Computed values

Compound & Space group & Case & Functional & Result & lab value \\
\hline
NbRu & P4/mmm, tetragonal & - & PBEsol+DMFT & Sommerfeld coefficient γ 6.524 mJ/(mol K²) & - \\
Ba$_2$AgGa$_4$Ge$_3$ & P$\bar{4}$m2, tetragonal & - & DFT (r2SCAN) & distance to the convex hull 76 meV/atom; energy of cohesion 3.39 eV atom⁻¹; D(E$_F$) 0.37 per eV per atom; bare electronic specific heat coefficient γ 8.7 mJ/(mol K²); density 6.35 g/cm3 & - \\
Y$_4$C & P$\bar{3}$m1, trigonal & - & DFT (r2SCAN) & distance to the convex hull 86 meV/atom; energy of cohesion 4.98 eV atom⁻¹; D(E$_F$) 0.67 per eV per atom; bare electronic specific heat coefficient γ 7.85 mJ/(mol K²); density 4.40 g/cm3 & - \\
PdPt$_3$Se$_8$ & R$\bar{3}$, rhombohedral & - & PBEsol+DMFT & Sommerfeld coefficient γ 14.51 mJ/(mol K²) & - \\
Ce$_3$Ni$_2$Ga$_2$ & Pbcm, orthorhombic & - & DFT (r2SCAN) & distance to the convex hull 40 meV/atom; energy of cohesion 4.35 eV atom⁻¹; D(E$_F$) 1.30 per eV per atom; bare electronic specific heat coefficient γ 21.35 mJ/(mol K²); density 7.69 g/cm3 & - \\
Y$_2$Pt$_6$B & Fm$\bar{3}$m, cubic & - & DFT (r2SCAN) & distance to the convex hull 13 meV/atom; energy of cohesion 6.43 eV atom⁻¹; D(E$_F$) 0.89 per eV per atom; bare electronic specific heat coefficient γ 18.90 mJ/(mol K²); density 15.34 g/cm3; E$_{form}$ (SOC) -0.994 eV atom⁻¹ & - \\
Cu$_2$PdAl & F$\bar{4}$3m, cubic & - & DFT (r2SCAN) & distance to the convex hull 74 meV/atom; energy of cohesion 4.26 eV atom⁻¹; D(E$_F$) 0.31 per eV per atom; bare electronic specific heat coefficient γ 2.92 mJ/(mol K²); density 8.36 g/cm3 & - \\
LaZn$_2$ & Fd$\bar{3}$m, cubic & - & DFT (r2SCAN) & distance to the convex hull 46 meV/atom; energy of cohesion 2.65 eV atom⁻¹; D(E$_F$) 0.41 per eV per atom; bare electronic specific heat coefficient γ 2.91 mJ/(mol K²); density 7.15 g/cm3 & - \\
MgPtZn & P-6m2 & - & DFT (r2SCAN) & distance to the convex hull 55 meV/atom; energy of cohesion 3.58 eV atom⁻¹; D(E$_F$) 0.27 per eV per atom; bare electronic specific heat coefficient γ 1.92 mJ/(mol K²); density 9.98 g/cm3; E$_{form}$ (SOC) -0.608 eV atom⁻¹ & - \\
ScRhSnAl$_4$ & P4/mmm, tetragonal & -0.5% biaxial strain in the (100) plane & PBEsol+DMFT & Sommerfeld coefficient γ 5.432 mJ/(mol K²) & - \\
Ta$_2$ZnAl & Amm2, orthorhombic & - & DFT (r2SCAN) & distance to the convex hull 113 meV/atom; energy of cohesion 5.41 eV atom⁻¹; D(E$_F$) 0.45 per eV per atom; bare electronic specific heat coefficient γ 4.28 mJ/(mol K²); density 11.63 g/cm3; E$_{form}$ (SOC) -0.172 eV atom⁻¹ & - \\
Cu2HgSnTe4 & I-42m & - & r²SCAN+rVV10, harmonic, at constant volume & harmonic heat capacity C$_V$ at 298 K (r2SCAN) 193.6 J/(mol K) & - \\
Nb$_2$InB$_2$ & Cmmm, orthorhombic & - & PBEsol+DMFT & Sommerfeld coefficient γ 8.715 mJ/(mol K²) & - \\
Mn2Co2HfZrSi4 & C222 & - & PBEsol+DMFT & Sommerfeld coefficient γ 19.45 mJ/(mol K²) & - \\
La$_4$CO$_3$ & Cmmm, orthorhombic & - & DFT (r2SCAN) & distance to the convex hull 7 meV/atom; energy of cohesion 6.38 eV atom⁻¹; D(E$_F$) 0.32 per eV per atom; bare electronic specific heat coefficient γ 6.08 mJ/(mol K²); density 7.07 g/cm3 & - \\
CaMgAu & P-62m & - & DFT (r2SCAN) & distance to the convex hull 11 meV/atom; energy of cohesion 3.08 eV atom⁻¹; D(E$_F$) 0.51 per eV per atom; bare electronic specific heat coefficient γ 3.63 mJ/(mol K²); density 6.15 g/cm3; E$_{form}$ (SOC) -0.690 eV atom⁻¹ & - \\
lanthanum tristannide (LaSn3) & P6$_3$/mmc, hexagonal & - & DFT (r2SCAN) & distance to the convex hull 51 meV/atom; energy of cohesion 3.94 eV atom⁻¹; D(E$_F$) 0.54 per eV per atom; bare electronic specific heat coefficient γ 5.08 mJ/(mol K²); density 7.31 g/cm3; E$_{form}$ (SOC) -0.510 eV atom⁻¹ & LaSn3 (AuCu3 type, Pm-3m): formation enthalpy = -253 kJ/mol (298 K, calorimetry); LaSn3 (Pm-3m): Sommerfeld coefficient = 11.68 mJ/(mol K²) \\
ordered Li$_2$Cd$_{0.5}$Zn$_{0.5}$Sn & P$\bar{4}$m2, tetragonal & - & DFT (r2SCAN) & distance to the convex hull 9 meV/atom; energy of cohesion 2.28 eV atom⁻¹; D(E$_F$) 0.017 per eV per atom; bare electronic specific heat coefficient γ 0.16 mJ/(mol K²); density 5.08 g/cm3; E$_{form}$ (SOC) -0.357 eV atom⁻¹ & - \\
NaCa$_2$IO$_6$ & P2$_1$/c, monoclinic & - & DFT (r2SCAN) & Cv (T = 50 K) 27 J/(mol K); Cv (T = 100 K) 79 J/(mol K); Cv (T = 200 K) 152 J/(mol K); Cv (T = 298 K) 191 J/(mol K); Cv (T = 600 K) 231 J/(mol K); Cv (T = 1000 K) 242 J/(mol K) & - \\
CaAg$_3$Al & P6$_3$/mmc, hexagonal & - & DFT (r2SCAN) & distance to the convex hull 91 meV/atom; energy of cohesion 3.02 eV atom⁻¹; D(E$_F$) 0.41 per eV per atom; bare electronic specific heat coefficient γ 4.80 mJ/(mol K²); density 6.19 g/cm3 & - \\
SrCaCuS3 & Cmcm & - & DFT (r2SCAN) & distance to the convex hull 108 meV/atom; energy of cohesion 4.40 eV atom⁻¹; D(E$_F$) 0.38 per eV per atom; bare electronic specific heat coefficient γ 5.40 mJ/(mol K²); density 3.51 g/cm3 & - \\
Ag$_3$Te$_2$ & P$\bar{4}$2$_1$m, tetragonal & - & r²SCAN+rVV10, harmonic, at constant volume & harmonic heat capacity C$_V$ at 298 K (r2SCAN) 122.5 J/(mol K) & - \\
Y$_2$CuAu$_3$Ge$_4$ & P$\bar{4}$m2, tetragonal & - & DFT (r2SCAN) & distance to the convex hull 71 meV/atom; energy of cohesion 4.29 eV atom⁻¹; D(E$_F$) 0.31 per eV per atom; bare electronic specific heat coefficient γ 7.4 mJ/(mol K²); density 9.69 g/cm3; E$_{form}$ (SOC) -0.522 eV atom⁻¹ & - \\
WCr$_2$PtC & P4/mmm, tetragonal & +0.5% biaxial strain in the (001) plane & PBEsol+DMFT & Sommerfeld coefficient γ 22.435 mJ/(mol K²) & - \\
Sr$_2$GdBiO$_6$ & P2$_1$/c, monoclinic & - & DFT (r2SCAN) & vibrational entropy at 50 K 22 J/(mol K); vibrational entropy at 100 K 75 J/(mol K); vibrational entropy at 200 K 176 J/(mol K); vibrational entropy at 298 K 254 J/(mol K); vibrational entropy at 600 K 412 J/(mol K); vibrational entropy at 1000 K 536 J/(mol K) & - \\
YAu$_2$Al$_5$ & Immm, orthorhombic & - & DFT (r2SCAN) & distance to the convex hull 78 meV/atom; energy of cohesion 4.13 eV atom⁻¹; D(E$_F$) 0.26 per eV per atom; bare electronic specific heat coefficient γ 4.88 mJ/(mol K²); density 6.94 g/cm3; E$_{form}$ (SOC) -0.541 eV atom⁻¹ & - \\
NbCoP & Pnma & - & DFT (r2SCAN) & vibrational entropy at 50 K 2.4 J/(mol K); vibrational entropy at 100 K 15.3 J/(mol K); vibrational entropy at 200 K 46.2 J/(mol K); vibrational entropy at 298 K 70.8 J/(mol K); vibrational entropy at 600 K 119.1 J/(mol K); vibrational entropy at 1000 K 156.6 J/(mol K) & - \\
BaLaCuSi$_3$ & Fmmm, orthorhombic & - & DFT (r2SCAN) & distance to the convex hull 54 meV/atom; energy of cohesion 4.58 eV atom⁻¹; D(E$_F$) 0.43 per eV per atom; bare electronic specific heat coefficient γ 6.12 mJ/(mol K²); density 5.04 g/cm3 & - \\
Ba$_3$OsO$_6$ & P$\bar{1}$, triclinic & - & DFT (r2SCAN) & distance to the convex hull 26 meV/atom; energy of cohesion 5.49 eV atom⁻¹; D(E$_F$) 0.25 per eV per atom; bare electronic specific heat coefficient γ 5.9 mJ/(mol K²); density 6.91 g/cm3; E$_{form}$ (SOC) -2.371 eV atom⁻¹ & - \\
Co$_3$Zn(11$\bar{2}$0) slab & P$\bar{6}$m2, hexagonal & 5.0 Å film & PBEsol+DMFT & Sommerfeld coefficient γ 151.96 mJ/(mol K²) & - \\
W5MoN6 & P3m1 & -1% biaxial strain in the (0001) plane & PBEsol+DMFT & Sommerfeld coefficient γ 19.46 mJ/(mol K²) & - \\
ordered Mg$_{0.5}$Zn$_{0.5}$Se$_{0.5}$S$_{0.5}$ & P3m1, trigonal & - & DFT (r2SCAN) & Cv (T = 50 K) 12.6 J/(mol K); Cv (T = 100 K) 27.4 J/(mol K); Cv (T = 200 K) 41.0 J/(mol K); Cv (T = 298 K) 45.4 J/(mol K); Cv (T = 600 K) 48.8 J/(mol K); Cv (T = 1000 K) 49.4 J/(mol K) & - \\